Computed values

When Li2O in Fm-3m (at 8 GPa) is calculated with DFT-PBEsol, the cell volume per atom is 7 Å^3/atom. Measurements on Li2O (Fm-3m) at ambient pressure find a volume of 8.19 Å³/atom (diffraction).